Within r2SCAN+D3(BJ)-ATM, thiourea (thiocarbamide) phase VI in Pnma, No. 62 (at 3 GPa) is found to have a mean atomic volume of 9 Å³ per atom.
Au3 Si1 Y2 in Pmm2, No. 25 was studied in r2SCAN, where its mean atomic volume equals 21 Å³ per atom.
Pb1 Pt1 Sr1 in P-6m2, No. 187 was studied in r2SCAN, where its mean atomic volume equals 27 Å³ per atom.
TiSnPtS6 in R3 (at 8 GPa) was studied in rVV10, where its mean atomic volume equals 18 Å³ per atom.
Within HISS, Ca1 Ga1 N1 in P4<sub>2</sub>/mmc, No. 131 is found to have a mean atomic volume of 17 Å³ per atom. Measurements on Ca1 Ga1 N1 (P4/nmm) find a volume of 16.05 Å³/atom (diffraction).
Au2 Ti1 in I4/mmm, No. 139 was studied in r2SCAN, where its mean atomic volume equals 17 Å³ per atom. Experiment gives Au2 Ti1 (I4/mmm) a volume of 16.74 Å³/atom (diffraction).
Ni2AuSn2 in P3m1 (at 9 GPa) was studied in PBEsol, where its mean atomic volume equals 16 Å³ per atom.
Within HSE06, Be1 O3 Si1 in Ibam, No. 72 is found to have a mean atomic volume of 11 Å³ per atom.
Hg1 Se4 Th1 in C2/m, No. 12 was studied in r2SCAN+rVV10, where its mean atomic volume equals 28 Å³ per atom.
Cs2 Nb2 O7 Sr1 in C2/m, No. 12 was studied in r2SCAN, where its mean atomic volume equals 16 Å³ per atom.
Cl7 Co1 Fe1 Ho1 in C2, No. 5 was studied in r2SCAN+U+rVV10, where its mean atomic volume equals 23 Å³ per atom.
Cu1 La1 O1 P1 in R-3m, No. 166 was studied in r2SCAN, where its mean atomic volume equals 18 Å³ per atom.
Al2 C4 Ti1 W5 in P3m1, No. 156 was studied in r2SCAN, where its mean atomic volume equals 12 Å³ per atom.
Within r2SCAN+rVV10, Au1 B1 O4 Sn1 in P1, No. 1 is found to have a mean atomic volume of 12 Å³ per atom.
Within r2SCAN, F1 H4 K5 in R-3m, No. 166 is found to have a mean atomic volume of 22 Å³ per atom.
Within r2SCAN+rVV10, C<sub>2</sub>H<sub>7</sub>N<sub>4</sub>O<sub>5</sub>PZn in P2<sub>1</sub>/c, No. 14 is found to have a mean atomic volume of 9 Å³ per atom.
Within rVV10, ordered BaI<sub>0.5</sub>Br<sub>1.5</sub> in P-4m2, No. 115 is found to have a mean atomic volume of 41 Å³ per atom.
Within r2SCAN, La10Sn3Bi3 in P-62m is found to have a mean atomic volume of 35 Å³ per atom.
Fr<sub>2</sub>AgCmCl<sub>6</sub> in Fm-3m, No. 225 was studied in r2SCAN+rVV10, where its mean atomic volume equals 31 Å³ per atom.
As1 Ce1 Sb1 in P4/nmm, No. 129 was studied in HSE12s+SOC, where its mean atomic volume equals 25 Å³ per atom.
Ba3Sn5 in Cmcm (+1% biaxial strain in the (001) plane) was studied in PBEsol+D3, where its mean atomic volume equals 34 Å³ per atom. As measured, unstrained Ba3Sn5 (Cmcm) has a volume of 34.51 Å³/atom (diffraction).
Within r2SCAN, In5 Pd4 Rh1 in P4/mmm, No. 123 is found to have a mean atomic volume of 17 Å³ per atom.
Within r2SCAN, Lu2 O6 U1 in P4<sub>2</sub>/mnm, No. 136 is found to have a mean atomic volume of 14 Å³ per atom.
Ta2PtSe2S4 in C2/m was studied in r2SCAN+rVV10, where its mean atomic volume equals 20 Å³ per atom.